Computed values

TlNaF4 (P4/mmm) was studied in r2SCAN+rVV10, where its magnetization M equals 0.0 μ_B/atom.
Within DFT-PBEsol, ZnO (F-43m) (+4.5% biaxial strain in the (111) plane) is found to have a lowest optical phonon frequency at Γ (imaginary shown as negative) of 333.6 cm-1, a lattice thermal conductivity (κ_xx + κ_yy + κ_zz)/3 at room temperature of 37.73 W/(m K), a lattice contribution to the thermal conductivity normal to the c axis at room temperature of 38.73 W/(m K), a c-axis κ_lat at room temperature of 35.73 W/(m K) and a mean κ_lat of the monoisotopic crystal at room temperature of 40.20 W/(m K). Measurements on unstrained ZnO (P63mc) find a thermal conductivity of 54 W/(m K) (single crystal, along c, 300 K). Measurements on unstrained ZnO (hexagonal, P63mc) find a thermal conductivity of 54 W/(m K) (300 K, mean over crystal axes). Measurements on unstrained ZnO (wurtzite, P63mc) find a thermal conductivity of 60 W/(m K) (in the basal plane).
Ti3C (P-3m1) was studied in DFT-PBE, where its magnetization M equals 0.0 μ_B/atom.
MgZn2O3 (I-4m2) (+1.5% uniaxial strain along [001]) was studied in rigid-ion Morse (force field), where its atomic volume equals 12 Å^3/atom.
Cu3K2CsAs2 (R-3m) was studied in r2SCAN+rVV10, where its theoretical density equals 4.53 g cm⁻³, its E_hull (compound itself excluded from the hull) equals -16 meV/atom and its cohesive energy per atom equals 3.04 eV per atom.
CaPbZr2O6 (P4/mmm) was studied in HSE06@PBE, where its calculated band-gap energy equals 4.3 eV.
niobium oxide dibromide (C2) was studied in vdW-DF3-opt2, where its calculated energy gap of a single layer in vacuum equals 0.80 eV.
indium(III) telluride (C2/m) was studied in r2SCAN+rVV10, where its magnetization M equals 0.0 μ_B/atom.
Within DFT (LDA), MgZnO2 (P4/mmm) is found to have a calculated band-gap energy of 1.6 eV. In experiments on MgZnO2 (alloy, P63mc), the band gap is 4.5 eV (film).
ReThCN2 (P4/mmm) was studied in r2SCAN+rVV10, where its magnetization M equals 0.0 μ_B/atom.
Within DFT-PBEsol, TlHgCa (P-6m2) (wavelength: 633, thickness: 10) is found to have a minimum principal-axis plasma energy ħω_p,min of 4.48 eV, a plasma frequency anisotropy ω_p,mid/ω_p,max along the principal axes of 0.61, a reflectance at 633 nm of 75 %, a localised surface plasmon Q factor (−ε_1/ε_2) for 633 nm light of 1.07, a L* of 82 and an a* of 8.
Within DFT-PBEsol, MoWC (R3m) (remark: without LO-TO splitting) is found to have a highest optical phonon frequency at Γ of 675 cm-1.
MoVSi (F-43m) was studied in PBE+rVV10L, where its atomic volume equals 17 Å^3/atom.
Within DFT-PBEsol, defect chalcopyrite cadmium thiogallate (I-4) (under 1.5 GPa) is found to have a relative volume change of -3.325 %.
CdCl2-type cadmium bromide (ε_[11-20] = +1.5%, uniaxial) was studied in PBE+D3(BJ), where its c equals 18.78 angstrom, its theoretical density equals 5.159 g cm⁻³, its average distance from each atom to its closest neighbor equals 2.786 angstrom, its minimum distance from Br to its nearest neighbors equals 2.786 angstrom, its first-shell Br bond distance (max.) equals 2.810 angstrom and its average strain perpendicular to the loading direction equals -0.467 %. Measurements on unstrained CdBr2 (CdCl2 type, R-3m) find c = 18.67 Å. Measurements on unstrained CdBr2 (R-3m) find a density of 5192 kg/m³ (298 K).
Within PET-OMat-S (machine-learned potential), face-centered cubic hafnium is found to have a G_H of 39.27 GPa, a Young's modulus E in the Hill approximation of 102.7 GPa, a c11 of 115.9 GPa, a c12 of 75.04 GPa and a c44 of 60.73 GPa. In experiments on Hf (P63/mmc), the shear modulus is 56 GPa (293 K) and the Young's modulus is 141 GPa (293 K).
NaSi2BO6 (P-1) was studied in DFT-r2SCAN, where its theoretical density equals 3.56 g cm⁻³, its E_hull (compound itself excluded from the hull) equals 152 meV/atom and its cohesive energy per atom equals 6.03 eV per atom.
Within DFT-PBEsol, CdNi3N (Pm-3m) ((001) plane strained biaxially by +1%) is found to have an atomic volume of 11 Å^3/atom. As measured, unstrained CdNi3N (Pm-3m) has a volume of 11.40 Å³/atom (diffraction).
Ni2WNbB2 (P21/m) was studied in DFT-PBE, where its theoretical density equals 10.71 g cm⁻³, its E_hull (compound itself excluded from the hull) equals 9 meV/atom, its cohesive energy per atom equals 6.72 eV per atom and its density of states at the Fermi energy equals 0.53 per eV per atom.
Within DFT-HSE06, TaTiScO6 (P42nm) is found to have a calculated direct band gap of 4.02 eV and a calculated band gap including spin-orbit coupling of 3.91 eV.
CsCl-type LiAg (Pm-3m) was studied in DFT-PBE, where its atomic volume equals 16 Å^3/atom. In the lab, LiAg (Pm-3m) shows a volume of 15.90 Å³/atom (diffraction).
GaCoPt2 (P4/mmm) was studied in DFT-r2SCAN, where its maximum on-site magnetic moment equals 2.09 μ_B, its saturation magnetisation μ_0M_s equals 0.00 T, its Fermi-level spin polarization magnitude equals 0.0 % and its ferromagnetic stabilization energy relative to the lowest competing magnetic order equals -230.7 meV per magnetic atom.
The (0001) surface of CsV3SnSb4 (P6/mmm) (another cut) was studied in r2SCAN+rVV10, where its specific surface energy equals 0.4 J/m2.
Within r2SCAN+U, betaI-lithium cobalt silicate is found to have a magnetization M of 0.0 μ_B/atom.